Calculated properties

formula; symmetry; case; theory; result; measured
Cu₅Pt₅B₂; F-43m; -; DFT-r2SCAN; "ΔE_hull 11 meV per atom; E_coh 5.23 eV per atom; N(EF) 0.32 per eV per atom; bare Sommerfeld coefficient 9.1 mJ/(mol K²); density ρ 14.71 g/cm^3; ΔEf with SOC -0.194 eV per atom"; -
PaCeO₄; I4₁/amd; -; DFT-r2SCAN; "ΔE_hull 21 meV per atom; E_coh 7.57 eV per atom; N(EF) 0.32 per eV per atom; bare Sommerfeld coefficient 4.50 mJ/(mol K²); density ρ 8.79 g/cm^3; ΔEf with SOC -3.962 eV per atom"; -
AlB₂ (aluminum diboride); P6/mmm; -; DFT-PBEsol; 298.15 K entropy 35.85 J/(mol K); standard entropy 34.73 J/(mol K) (298.15 K)
Mn₂CaB₆; Immm; -; DFT-r2SCAN; "ΔE_hull 11 meV per atom; E_coh 5.53 eV per atom; N(EF) 0.22 per eV per atom; bare Sommerfeld coefficient 4.77 mJ/(mol K²); density ρ 4.30 g/cm^3"; -
In₂Ni₆N; Fm-3m; -; PBEsol+DMFT; γ 13.356 mJ/(mol K²); -
TaCu₂GdSr₂O₈; I4/mcm; -; a learned potential, harmonic, on a structure that the potential relaxed and DFT didn't; "upper edge divided by lower edge of the lowest-frequency gap in the phonon spectrum computed with a machine-learning force field (1 without a gap) 1.1; MLIP zero-point energy E_ZPE 56.5 meV per atom; S_vib (298 K, MLIP) 328 J/(mol K)"; -
Ir₂Ni₂Co₃; C2/m; -; DFT-r2SCAN; "ΔE_hull 37 meV per atom; E_coh 5.37 eV per atom; N(EF) 0.74 per eV per atom; bare Sommerfeld coefficient 12.25 mJ/(mol K²); density ρ 13.44 g/cm^3; ΔEf with SOC 0.016 eV per atom"; -
Nb2MoMn; Fm-3m; -; DFT-r2SCAN; "ΔE_hull 72 meV per atom; E_coh 5.45 eV per atom; N(EF) 0.39 per eV per atom; bare Sommerfeld coefficient 3.64 mJ/(mol K²); density ρ 8.91 g/cm^3"; -
CsBrF₆ (caesium hexafluorobromate); R-3; -; DFT-r2SCAN; "vibrational entropy at 50 K 53.6 J/(mol K); vibrational entropy at 100 K 116.8 J/(mol K); vibrational entropy at 200 K 211.2 J/(mol K); vibrational entropy at 298 K 277.6 J/(mol K); vibrational entropy at 600 K 407.2 J/(mol K); vibrational entropy at 1000 K 506.4 J/(mol K)"; -
rammelsbergite (NiAs2); Pnnm; -; PBEsol+DMFT; γ 3.489 mJ/(mol K²); -
Mg4AuSn; Pnma; -; DFT-r2SCAN; "ΔE_hull 42 meV per atom; E_coh 2.60 eV per atom; N(EF) 0.34 per eV per atom; bare Sommerfeld coefficient 4.80 mJ/(mol K²); density ρ 5.39 g/cm^3; ΔEf with SOC -0.356 eV per atom"; -
Sc₂SbSe; P4/mmm; -; PET-OMAD-S (machine-learned potential); "lowest ω_opt(Γ) (< 0 if imaginary) 74.12 cm^-1; directionally averaged linear coefficient of thermal expansion (CTE) at 300 K 13.53 ppm/°C; α⊥c(300 K) 13.52 ppm/°C; CTE ∥ c at 300 K 13.54 ppm/°C; Grüneisen constant γ at 300 K 1.804; isobaric heat capacity Cp at T = 300 K 96.56 J/(mol K)"; -
Hf₃CrSe₈; R-3m; -; r2SCAN+rVV10; "heat capacity Cv at 50 K 103 J/(mol K); heat capacity Cv at 100 K 209 J/(mol K); heat capacity Cv at 200 K 271 J/(mol K); heat capacity Cv at 298 K 286 J/(mol K); heat capacity Cv at 600 K 296 J/(mol K); heat capacity Cv at 1000 K 298 J/(mol K)"; -
ZnCu₂Zr; P6₃/mmc; -; DFT-r2SCAN; "ΔE_hull 12 meV per atom; E_coh 3.97 eV per atom; N(EF) 0.52 per eV per atom; bare Sommerfeld coefficient 4.88 mJ/(mol K²); density ρ 7.82 g/cm^3"; -
LaAlO3; C2/c; -; r2SCAN, harmonic; "ratio of the frequencies just above and just below the lowest phonon gap in r2SCAN (1 for a gapless spectrum) 1.11; ZPVE (r²SCAN) 71.4 meV per atom; r2SCAN phonon entropy Sph(298 K) 97.0 J/(mol K)"; -
Pd₄BaF₁₂; Im-3m; -; DFT-r2SCAN; "ΔE_hull 75 meV per atom; E_coh 3.61 eV per atom; N(EF) 0.14 per eV per atom; bare Sommerfeld coefficient 5.6 mJ/(mol K²); density ρ 4.63 g/cm^3"; -
PtIr₂Mg₃Gd₂La; Amm2; -; DFT-r2SCAN; "ΔE_hull 0.0 meV per atom; E_coh 4.88 eV per atom; N(EF) 0.54 per eV per atom; bare Sommerfeld coefficient 11.34 mJ/(mol K²); density ρ 9.48 g/cm^3; ΔEf with SOC -0.748 eV per atom"; -
Am4Se7S; P1; -; DFT-r2SCAN; "ΔE_hull 4 meV per atom; E_coh 4.06 eV per atom; N(EF) 0.98 per eV per atom; bare Sommerfeld coefficient 27.6 mJ/(mol K²); density ρ 9.01 g/cm^3; ΔEf with SOC -1.601 eV per atom"; -
PdTe₂ (palladium ditelluride); Pa-3; spin-orbit: if heavy; Eliashberg theory (on r2SCAN's linear response, with PBEsol's spin-orbit correction); "r2SCAN superconducting transition temperature from isotropic Eliashberg theory including any spin-orbit correction 4.8 K; r2SCAN superconducting critical temperature from the anisotropic Eliashberg equations with any spin–orbit coupling (SOC) correction applied 5.6 K; electron-phonon coupling strength 0.83; logarithmic average phonon frequency ω_log 10.4 meV; Sommerfeld constant from r2SCAN with any spin-orbit coupling correction included 7.44 mJ/(mol K²); clean-limit λL (r2SCAN, SOC-corrected where applicable) 98 nm"; "PdTe2 (P-3m1): electron–phonon coupling constant 0.572 (by McMillan's formula, McMillan equation); PdTe2 (P-3m1): Sommerfeld coefficient 6 mJ/(mol K²) (from 0.4 to 3 K, from the normal state's heat capacity, on a single crystal)"
Ni₄SrB; P6/mmm; -; DFT-r2SCAN; "ΔE_hull 33 meV per atom; E_coh 4.60 eV per atom; N(EF) 0.50 per eV per atom; bare Sommerfeld coefficient 7.02 mJ/(mol K²); density ρ 7.15 g/cm^3"; -
Co₆TiZr₂Ge₃; Immm; -; PBEsol+DMFT; γ 81.58 mJ/(mol K²); -
CoSn2; C2/m; -; DFT-r2SCAN; "ΔE_hull 152 meV per atom; E_coh 3.60 eV per atom; N(EF) 0.60 per eV per atom; bare Sommerfeld coefficient 4.23 mJ/(mol K²); density ρ 8.04 g/cm^3; ΔEf with SOC 0.154 eV per atom"; -
SnGe₂Se₃; P3m1; -; r2SCAN+rVV10; "vibrational entropy at 50 K 40.2 J/(mol K); vibrational entropy at 100 K 108.6 J/(mol K); vibrational entropy at 200 K 200.4 J/(mol K); vibrational entropy at 298 K 258.0 J/(mol K); vibrational entropy at 600 K 361.2 J/(mol K); vibrational entropy at 1000 K 437.4 J/(mol K)"; -
Ni5Rh2Cu2; C2/m; -; DFT-r2SCAN; "ΔE_hull 39 meV per atom; E_coh 4.62 eV per atom; N(EF) 0.83 per eV per atom; bare Sommerfeld coefficient 17.55 mJ/(mol K²); density ρ 9.97 g/cm^3"; -